B1 aluminum nitride by DFT (PBEsol) => static k value 18 [measured: AlN (wurtzite, P63mc): static permittivity 8.8]
ZnSiO3 [Imm2], started as Cm by DFT (PBEsol) => static k value 13
Sr2TiGeO6 [P4/mmm] by DFT (r2SCAN) => static k value 54
matlockite-type SrFCl [P4/nmm], -2.4% biaxial strain in the (001) plane by DFT (PBEsol) => static k value 8 [measured: unstrained SrFCl (P4/nmm): static permittivity 7 (along c)]